Calculated properties

With r2SCAN+U, we obtain for FeSiP3O11 (R-3c) a shear modulus of elasticity of 39.6 GPa, a tensile modulus of 95.2 GPa, a Poisson's ratio of 0.20, a volumetric mass density of 2.99 g/cc, a bulk modulus of elasticity of 50.7 GPa and a universal anisotropy index A^U of 0.85. With DFT-r2SCAN, we obtain for Cr$_3$PdB$_3$ (Cmcm, no. 63) a shear modulus of elasticity of 126 GPa, a tensile modulus of 302 GPa, a Poisson's ratio of 0.20, a volumetric mass density of 6.96 g/cc, a bulk modulus of elasticity of 168 GPa and a universal anisotropy index A^U of 0.76. With DFT-r2SCAN, we obtain for Ca2RuF8 (C2/m) a shear modulus of elasticity of 27.9 GPa, a tensile modulus of 74.3 GPa, a Poisson's ratio of 0.33, a volumetric mass density of 3.73 g/cc, a bulk modulus of elasticity of 72.7 GPa and a universal anisotropy index A^U of 4.7. With r2SCAN+rVV10, we obtain for Ga$_2$SnTe (I$\bar{4}$2d, no. 122) a shear modulus of elasticity of 26.6 GPa, a tensile modulus of 67.0 GPa, a Poisson's ratio of 0.26, a volumetric mass density of 5.43 g/cc, a bulk modulus of elasticity of 46.6 GPa and a universal anisotropy index A^U of 0.52. With DFT-r2SCAN, we obtain for V$_2$AlC MAX phase (P6$_3$/mmc, no. 194) a shear modulus of elasticity of 139 GPa, a tensile modulus of 333 GPa, a Poisson's ratio of 0.20, a volumetric mass density of 4.95 g/cc, a bulk modulus of elasticity of 186 GPa and a universal anisotropy index A^U of 0.08. Measurements on V2AlC (P63/mmc) find a shear modulus of 116 GPa (polycrystal, ultrasonic speeds of sound), a Young's modulus of 277 GPa (polycrystal, ultrasonic speeds of sound), a Poisson's ratio of 0.2 (211 MAX phase), a density of 4.81 g/cm³ (polycrystal) and a bulk modulus of 152 GPa (sound velocities). Calculations on MnRh4Al5 (P4/mmm) with DFT-r2SCAN yield a shear modulus of elasticity of 104 GPa, a tensile modulus of 261 GPa, a Poisson's ratio of 0.25, a volumetric mass density of 7.49 g/cc, a bulk modulus of elasticity of 175 GPa and a universal anisotropy index A^U of 0.37. Calculations on Ca$_3$Ga$_4$ (Immm, no. 71) with DFT-r2SCAN yield a shear modulus of elasticity of 21.2 GPa, a tensile modulus of 54.0 GPa, a Poisson's ratio of 0.27, a volumetric mass density of 3.83 g/cc, a bulk modulus of elasticity of 32.9 GPa and a universal anisotropy index A^U of 5.9. Calculations on MnTeO4 (P21/c) with r2SCAN+U yield a shear modulus of elasticity of 79.2 GPa, a tensile modulus of 201 GPa, a Poisson's ratio of 0.27, a volumetric mass density of 5.75 g/cc, a bulk modulus of elasticity of 142 GPa and a universal anisotropy index A^U of 1.4. With DFT-r2SCAN, we obtain for La4Ni3Au (Pmm2) a shear modulus of elasticity of 15.0 GPa, a tensile modulus of 41.6 GPa, a Poisson's ratio of 0.39, a volumetric mass density of 8.02 g/cc, a bulk modulus of elasticity of 61.6 GPa and a universal anisotropy index A^U of 0.63. With r2SCAN+U, we obtain for BaCrSbO6 (P312) a shear modulus of elasticity of 37.9 GPa, a tensile modulus of 101 GPa, a Poisson's ratio of 0.33, a volumetric mass density of 5.11 g/cc, a bulk modulus of elasticity of 85.1 GPa and a universal anisotropy index A^U of 2.1. With DFT-r2SCAN, we obtain for SnTc$_2$Br$_6$ (P3, no. 143) a shear modulus of elasticity of 5 GPa and a tensile modulus of 15 GPa. Calculations on CoSc$_7$Cl$_{12}$ (R$\bar{3}$, no. 148) with DFT-r2SCAN yield a shear modulus of elasticity of 20.0 GPa, a tensile modulus of 48.8 GPa, a Poisson's ratio of 0.22, a volumetric mass density of 2.84 g/cc, a bulk modulus of elasticity of 28.8 GPa and a universal anisotropy index A^U of 0.31. Calculations on K$_2$SbO$_2$(PO$_4$) (Pnma, no. 62) with DFT-r2SCAN yield a shear modulus of elasticity of 14.4 GPa, a tensile modulus of 39.1 GPa, a Poisson's ratio of 0.36, a volumetric mass density of 3.54 g/cc, a bulk modulus of elasticity of 41.1 GPa and a universal anisotropy index A^U of 34. Experimentally, it has a density of 3.53 g/cm³ (orthorhombic, X-ray density from cell). Calculations on Cu$_2$Mg$_3$O$_5$ (C2, no. 5) with r2SCAN+U yield a shear modulus of elasticity of 86 GPa and a tensile modulus of 219 GPa. Calculations on Ba$_2$FeScAsO$_3$ (P4/nmm, no. 129) with DFT-r2SCAN yield a shear modulus of elasticity of 48.1 GPa, a tensile modulus of 121 GPa, a Poisson's ratio of 0.26, a volumetric mass density of 5.71 g/cc, a bulk modulus of elasticity of 82.5 GPa and a universal anisotropy index A^U of 0.27. With DFT-r2SCAN, we obtain for CrNi (P4/mmm, no. 123) a shear modulus of elasticity of 105 GPa, a tensile modulus of 258 GPa, a Poisson's ratio of 0.23, a volumetric mass density of 7.89 g/cc, a bulk modulus of elasticity of 158 GPa and a universal anisotropy index A^U of 1.2.